Computed values

With r2SCAN+rVV10, we obtain for Tl2IBr (Cmcm) a formation energy of -0.8 eV/atom.
Calculations on PtRh2O4 (P2/m) with r2SCAN+rVV10 yield a volume per atom of 11 Å^3/atom.
With r2SCAN, for the best-conducting or the mean polarisation, we obtain for LuPdAl (P-62m) an Epl of the lowest plasmon mode (best-conducting or average polarization) of 15.15 eV.
Calculations on NaAlSn2S6 (Fdd2) with HSE06 yield a calculated band gap of 3.2 eV.
With r2SCAN, we obtain for Ta3Ge2 (P4/mbm) a volume per atom of 16 Å^3/atom.
With a study of an altermagnet's splitting in HSE06 (with PBEsol's k-mesh correction), we obtain for manganese tellurite (MnTeO3) (Pnma) (remark: from a coarse k-mesh) a mean AM spin splitting at the HSE06 level of 0.025 eV.
Calculations on leonardsenite (MgAlF5·2H2O) with r2SCAN+rVV10 yield a density of 2.58 g/cm³, an E_compound − E_competing phases of -5 meV per atom and a cohesive energy of 4.53 eV/atom.
With r2SCAN, we obtain for beryllium nitride (Be3N2) (R-3m) a calculated direct band gap of 4.16 eV. Experiment gives Be3N2 (Ia-3) a band gap of 3.8 eV (film, ellipsometry).